First-principles data

Zr$_3$TeBr$_7$ [P3m1] by r²SCAN+rVV10 => energy separation to the next valence band of the same spin 0.00 eV
lithium orthogermanate [Cmcm], neutral Ge vacancy defect (Vac$_{\mathrm{Ge}}$), Ge-rich conditions by r2SCAN => net moment change 0.0 μ_B
dichlorobis(hydrazine)manganese(II) [C2/m] by r²SCAN+rVV10 => largest single-site spin moment (m$_{max}$) 4.428 μ_B
Sc$_5$In$_2$Bi$_2$ [Cmce] by r²SCAN+rVV10 => mean net atomic charge of Sc from Bader analysis 1.46 e, mean net atomic charge of In from Bader analysis -1.92 e, mean net atomic charge of Bi from Bader analysis -1.73 e
Sn$_2$Ge [R3m] by r2SCAN => enthalpy of formation 0.03 eV atom⁻¹
BaPtSn$_3$ [I4mm] by HSE06 => V/N 26.9 Å³/atom
Y3RuNi2 [P4/mmm], on the lattice of Y3RuAu2 by PBEsol => density of electronic states g(E) within roughly 0.2 eV on either side of the Fermi level 0.588 states/eV per atom, free-carrier plasma energy averaged over all directions 4.094 eV, basal-plane Drude plasma energy ħω_p 3.580 eV, c-axis Drude plasma frequency 4.964 eV, ρ$_{0λ}$ averaged over transport directions 14.94 10⁻¹⁶ Ω m², basal-plane ρλ 18.29 10⁻¹⁶ Ω m²
Cu7ZnAl4 [P-1] by r2SCAN (remark: metallic, and in good metals electrons carry most of the heat) => B/G ratio 2.97, longitudinal speed of sound 5.43 km/s, v$_t$ 2.62 km/s, average elastic wave velocity v$_m$ 2.94 km/s, T$_D$ 376 K, minimum lattice thermal conductivity 1.1 W/m-K
glassy Sn-Si-Zr-In-O (cation ratio Sn:Si:Zr:In = 42:24:20:14) by r²SCAN with HSE06's shift (remark: a learned potential made the glass) => calculated Tauc-plot optical bandgap 3.490 eV, refractive index at a wavelength of 633 nm 1.958
Th3P4 [I-43d] by r2SCAN => E$_g$ (r2SCAN, 300 K) 0.48 eV [lab value: band gap = 0.43 eV (Th3P4 type)]
Cu2Ge2AsP3 [C2] by r2SCAN => L* value 55, colour parameter a* -5, b* (CIELAB color) -14, chroma (C*$_{ab}$) 14
LaCuTeSe [P2$_1$/c] by r²SCAN+rVV10 => B/G ratio 1.93, longitudinal speed of sound 3.90 km/s, v$_t$ 2.16 km/s, average elastic wave velocity v$_m$ 2.41 km/s, T$_D$ 246 K, minimum lattice thermal conductivity 0.54 W/m-K
Tl$_2$ZrSe$_3$ [P2$_1$/m] by r²SCAN+rVV10 => B/G ratio 1.91, longitudinal speed of sound 2.86 km/s, v$_t$ 1.59 km/s, average elastic wave velocity v$_m$ 1.77 km/s, T$_D$ 174 K, minimum lattice thermal conductivity 0.37 W/m-K
La$_2$Zn$_4$GaAl$_3$ [P$\bar{4}$m2] by TM => density of electronic states g(E) within roughly 0.4 eV on either side of the Fermi level 0.307 states/eV per atom
La8Ir3Te4S [R-3m] by r²SCAN+rVV10 => mean net atomic charge of La from Bader analysis 1.55 e, mean net atomic charge of Ir from Bader analysis -1.95 e, mean net atomic charge of Te from Bader analysis -1.27 e, mean net atomic charge of S from Bader analysis -1.43 e
B$_8$P$_6$SbAs [Amm2] by PET-OMat-S (machine-learned potential) => aggregate compressional wave velocity V$_P$ 9.027 km/s, speed of sound (shear waves, polycrystal) 5.838 km/s, θ$_D$ from elastic constants 817.1 K
Y$_2$Pd$_4$GeSi$_3$ [P$\bar{4}$m2] by r2SCAN => K$_0$ 137 GPa
SrZnGa [C2/m] by r2SCAN => D(E$_F$) 0.48 per eV per atom
Ni3Sn-type lanthanum trialuminide by r2SCAN => K$_0$ 65 GPa [lab value: bulk modulus = 63 GPa (high-pressure equation of state)]
NaNbO2F2 [P21/c] by r2SCAN => calculated bandgap energy 3.90 eV
Sn$_2$SiO$_4$ [P2] by r²SCAN+rVV10 => calculated E$_g$ (direct) 1.50 eV
Cu2HgSiS3Se [Cm] by TM => electron band mass 0.16 mₑ
CrSbTe [P213], at 300 K by r2SCAN => lattice thermal conductivity κ$_L$ 14 W/m-K, monoisotopic lattice thermal conductivity 15 W/m-K, lattice thermal conductivity including grain-boundary scattering (100 nm grains) 6.4 W/m-K, phonon thermal diffusivity D$_{ph}$ 8.9 mm²/s, volumetric specific heat at constant volume 1.60 MJ/(m³ K), mode-heat-capacity-weighted average anharmonic linewidth as a percentage of frequency 0.47
Cu$_3$OF$_5$ [P2$_1$] by r2SCAN => O magnetic moment 0.32 μ_B
Fe4PtNi [Pmmm], (110) surface, 6.2 Å film by r2SCAN (remark: doubtful) => work function 4.72 eV
CaGe$_3$Cl$_8$ [Cm] by r²SCAN+rVV10 => electron effective mass m$_e$* along the b direction 0.15 mₑ, electron mass 20° off the [10$\bar{1}$] direction 18 mₑ, electron mass 14° off the [101] direction 20 mₑ
Mn5Ir [Amm2] by PBEsol => enthalpy of formation -0.10 eV atom⁻¹
Y3ScGa4 [Im-3m] by PET-OMAD-S (machine-learned potential) => K$_0$ 70 GPa
AgGa$_2$Al$_2$ [R$\bar{3}$m] by r2SCAN => unscreened Drude ħω_p 9.32 eV, lowest unscreened intraband plasma energy over electric-field directions 8.89 eV, lowest plasmon excitation energy 13.24 eV, Q$_{LSP}$ (−ε′/ε″) at 633 nm 2.3, solar absorptance of an opaque sample 10 %, luminous transmittance of a 10 nm thick film 9 %
NpCo$_2$Ge$_2$ [I4/mmm] by r2SCAN => Fermi-level DOS including spin-orbit effects 0.52 per eV per atom
Zr$_4$ZnC$_2$Bi [P$\bar{6}$m2], neutral Zr antisite on the Bi site (Zr$_{\mathrm{Bi}}$), 32-site supercell by r2SCAN => density of electronic states g(E) within roughly 0.4 eV on either side of the Fermi level 0.620 states/eV per atom
CaMn$_2$P$_2$ [P$\bar{3}$m1] by LDA => V/N 15.7 Å³/atom